Computed values

Within HSE, GdClF₂ in No. 63 is found to have a calculated minimum direct band gap of 6.56 eV and a calculated band gap with SOC of 6.23 eV.

Sn2Ta2O7 in Fd-3m was studied in PBE0, where its calculated minimum direct band gap equals 3.20 eV.

Pb8O5(AsO4)2 in C2/m was studied in HSE, where its calculated minimum direct band gap equals 3.35 eV, its calculated band gap with SOC equals 3.01 eV and its calculated direct band gap with SOC equals 3.21 eV.

Within r²SCAN+U, Bi₂MnSnO₆ in No. 146 is found to have a calculated minimum direct band gap of 2.58 eV and a calculated band gap with SOC of 2.13 eV.

AlPNCl5 in P-1 was studied in HSE, where its calculated minimum direct band gap equals 5.53 eV and its calculated band gap with SOC equals 5.50 eV.

Within HSE, C₈H₁₂N₂O₃ in No. 4 is found to have a calculated minimum direct band gap of 6.15 eV and a calculated band gap with SOC of 6.10 eV.

RbNaPtS₂ in No. 36 was studied in HSE, where its calculated minimum direct band gap equals 2.93 eV, its calculated band gap with SOC equals 2.28 eV and its calculated direct band gap with SOC equals 2.86 eV.

In experiments on KSr4(BO3)3 (Ama2), the optical gap is 3.91 eV (powder, 298 K, diffuse reflectance). KSr₄(BO₃)₃ in No. 40 was studied in r²SCAN, where its calculated minimum direct band gap equals 4.99 eV.

In the lab, Zn3P2 (P42/nmc) shows a band gap of 1.5 eV (tetragonal, direct). tetragonal Zn₃P₂ (at the r²SCAN equilibrium geometry) was studied in G0W0 from r²SCAN, plus r²SCAN's shift by spin-orbit coupling, where its calculated minimum direct band gap equals 1.20 eV.

Within HSE, Be2PoTe in P-4m2 is found to have a calculated minimum direct band gap of 2.37 eV.

When NaAsS2 (P21/c) is measured, the band gap is 2.23 eV. Within HSE, NaAsS₂ in No. 14 is found to have a calculated minimum direct band gap of 2.02 eV and a calculated band gap with SOC of 2.02 eV.

Ca₃SnTe₄ in No. 166 was studied in HSE, where its calculated minimum direct band gap equals 1.92 eV, its density ρ equals 4.77 g/cm^3 and its energy relative to the most stable decomposition products equals 24 meV per atom.